DFT results

crystal	symmetry	method	result	expt.
Ra2AuTl	Pmma	GGA-PBEsol	net magnetization 0.00 μ_B/atom	-
Pt₂Al₃	P3̄m1, #164	GGA-PBEsol	ρ 9.860 g/cm³; mean nearest-neighbor separation 2.512 angstrom; lattice constant a 4.206 angstrom; c lattice constant 5.178 angstrom; avg. 1NN shell distance (Al site) 2.748 angstrom	a = 4.207, c = 5.173 Å (Ni2Al3 type, powder XRD with LaB6 standard); Pt2Al3 (phase not stated): density 9.862 g/cm³ (phase stable below 1794 K, X-ray)